Simulation summary

formula  symmetry  case  method  remark  result  experiment
La4PdAgAu2  R-3m  -  DFT (r2SCAN)  -  σ_abs/V for a small spherical nanoparticle in water at λ = 400–700 nm 25 μm²/μm³; σ_abs/V for a small spherical nanoparticle in water at λ = 700–1350 nm 8.5 μm²/μm³  -
Li2S2O6·2H2O  Pnma  -  r2SCAN+rVV10 shifted to the HSE06 gap  -  zero-frequency electronic refractive index 1.63; electronic contribution to the dielectric constant 2.66; refractive index at a wavelength of 589 nm 1.65; zero-frequency electronic birefringence Δn(0) 0.024; refractive-index anisotropy at 589 nm 0.023; νd 60  Li2S2O6(H2O)2 (phase not stated): refractive index = 1.5788 (at 589 nm, greatest principal value, 298 K)
C9H3BCl4F2N2  P-1  -  hybrid DFT (HSE06)  -  calculated minimum direct band gap 2.04 eV; calculated band gap with SOC 2.00 eV  -
BiCdS2Br  C2/m  O on Br's site, in the growth that favours it most  r2SCAN with HSE06 band edges  -  E_f(q = +2, EF = E_VBM) 0.56 eV; E_f(q = +1, EF = E_VBM) 1.02 eV; E_f(q = -1, EF = E_VBM) 2.91 eV  -
Ca3Al2P4  Pnnm  -  DFT (r2SCAN)  -  Pugh's ratio B/G 1.46; speed of sound (longitudinal) 6.65 km/s; speed of sound (transverse waves) 3.98 km/s; mean sound speed 4.40 km/s; ΘD 466 K; κ_min 1.0 W/(m·K)  -
Gd2Ti2O7  Fd-3m  -  DFT (r2SCAN)  -  E_form -3.61 eV per atom  formation enthalpy = -3823 kJ/mol (high-temperature oxide melt solution calorimetry)
YSi/GaAs (100)  -  -  DFT (r2SCAN)  -  interfacial energy -0.96 J/m²  -
CaAgZnAl  F-43m  -  DFT (r2SCAN)  -  E_form -0.20 eV per atom  -
C8H6N2O2Se4  P-1  -  rVV10  -  compression modulus 15 GPa  -
Al4SbAs3  P-43m  As_Al center  r2SCAN+rVV10 with HSE06 band edges  -  E_ZPL (hole capture, initial charge 0) 0.81 eV; relaxation energy for hole capture in charge state 0 0.14 eV; mean energy of the phonons coupled to hole capture by a centre of charge 0 31 meV; lower bound on the Huang–Rhys factor S for hole capture in charge state 0 4.5; classical barrier ΔEb for non-radiative hole capture in the 0 charge state 0.81 eV; peak photon energy emitted if hole capture by the 0 charge state is radiative 0.67 eV  -
CdCu2Zn2Se5  R3m  -  DFT-PBEsol  -  average DOS within approximately ±0.2 eV of the Fermi level 0.480 states/eV per atom  -
GeO2  P1  -  DFT (r2SCAN)  -  effective mass of holes at an angle of 5° to [1−10] 4.6 m_0; hole effective mass at 7° from the c* axis 10 m_0  -
FePd2  Immm  -  DFT (r2SCAN)  -  compression modulus 175 GPa  -
CdZn4S5  P3m1  CB electrons  HSE06 + spin-orbit coupling  -  Seebeck coefficient at 900 K and a carrier concentration of 1e+18 cm⁻³ -436 μV K⁻¹; Seebeck coefficient at 900 K and a carrier concentration of 1e+19 cm⁻³ -240 μV K⁻¹; Seebeck coefficient at 900 K and a carrier concentration of 1e+20 cm⁻³ -72 μV K⁻¹  -
half-Heusler YPdSb  F-43m  -3.6% biaxial strain in the (001) plane  DFT (r2SCAN)  -  volumetric mass density 7.694 g cm⁻³; average nearest-neighbour interatomic distance 2.815 Å; d_min(Pd–first shell) 2.815 Å; longest Pd bond length in the first coordination shell 2.815 Å; strain perpendicular to the (001) plane 3.520 %  -
CaGeSeO6  P-31c  evaluated at temperature T = 300 K  DFT (r2SCAN)  -  κ-weighted median phonon group velocity for transport along the least conductive direction 2.3 km/s; κ-weighted median phonon lifetime for transport along the least conductive direction 13 ps  -
Sc2ZrFe2Ru4Sb3  I4/mmm  -  DFT-PBEsol  the magnetic order is undecided  net magnetic moment μ 0.00 μB per atom  -
Sr3LaP3  P213  -  r2SCAN+rVV10  -  average partial charge on strontium by Bader partitioning 1.39 e; average partial charge on lanthanum by Bader partitioning 1.61 e; average partial charge on phosphorus by Bader partitioning -1.92 e  -
AgInP2Se6  P-31c  -  r2SCAN and r2SCAN+rVV10  -  electronic contribution to the dielectric constant 7.87; ionic dielectric constant 5.05; optical refractive index 2.81; n_max − n_min 0.559; sub-bandgap reflectance 0.225; electronic polarizability volume 40.7 Å³ per formula unit  -
Si3Ge3N8  Cc  -  GAM  -  average electron effective mass 0.39 m_0  -
NdHO  P4/nmm  -  DFT (r2SCAN)  -  square root of the c-axis mean-square displacement (MSD) of Nd at 298 K 0.067 Å; rms displacement of Nd perpendicular to c at 298 K 0.067 Å; square root of the c-axis mean-square displacement (MSD) of O at 298 K 0.080 Å; rms displacement of O perpendicular to c at 298 K 0.076 Å; square root of the c-axis mean-square displacement (MSD) of H at 298 K 0.142 Å; rms displacement of H perpendicular to c at 298 K 0.147 Å  -
NaBiS2  R-3m  -  hybrid DFT (HSE06)  -  calculated minimum direct energy gap 2.251 eV  NaBiS2 (alloy, Fm-3m): band gap = 1.4 eV (nanostructure, optical absorption)
MgCdO2  R-3m  -  DFT (r2SCAN)  -  volumetric mass density 6.27 g cm⁻³; decomposition energy ΔEd (compound minus competing phases) 59 meV per atom; energy of cohesion 4.17 eV per atom  -
BaAg2Si2  P4/nmm  -  DFT (r2SCAN)  -  average volume of barium atoms by Bader partitioning 25.1 Å^3; average volume of silver atoms by Bader partitioning 21.5 Å^3; average volume of silicon atoms by Bader partitioning 20.9 Å^3  -
Ti6Sn2O  Fm-3m  -  hybrid DFT (HSE06)  -  E_form -0.81 eV per atom  -
GdCu3Mn4O12  Im-3  -  r2SCAN+U  -  elastic stiffness constant C11 353 GPa; elastic stiffness constant C12 151 GPa; elastic stiffness constant C44 112 GPa  -
B2 TiAu  -  at p = 2.5 GPa  DFT (LDA)  doubtful  net magnetic moment μ 0.00 μB per atom  -
CH3O3PPb  R-3  -  r2SCAN+rVV10  -  me* in the ab plane 1.4 m_0; electron m* (∥ c) 1.9 m_0  -
sulvanite Cu3NbS4  -  using the r²SCAN-relaxed structure  mTASK  -  calculated energy band gap 2.17 eV  -
Li4Ba  P63/mmc  -  DFT (r2SCAN)  -  bare intraband plasma frequency ħω_p 2.65 eV; lowest of the three principal unscreened plasma energies 2.40 eV; lowest plasmon frequency 6.05 eV; localized surface plasmon resonance quality factor −ε1/ε2 at 633 nm 2.5; fraction of incident sunlight absorbed by an opaque specimen 19 %; VLT (10 nm film) 63 %  -
NdPtSb  P63mc  -  DFT (r2SCAN)  -  modulus of rigidity (G) 38.9 GPa; Young modulus 103 GPa; lateral contraction ratio ν 0.32; volumetric mass density 10.5 g cm⁻³; bulk modulus B 87.0 GPa; universal anisotropy 0.47  -
Sr2CoNpO6  P21/c  -  r2SCAN+U  -  Sr-site Vzz -4.15 ×10²¹ V/m²; EFG asymmetry (Sr) 0.58; absolute value of the nuclear quadrupole coupling constant of strontium 30.6 MHz; maximum strontium nuclear quadrupole resonance (NQR) frequency 4.97 MHz; Co-site Vzz 9.86 ×10²¹ V/m²; EFG asymmetry (Co) 0.15  -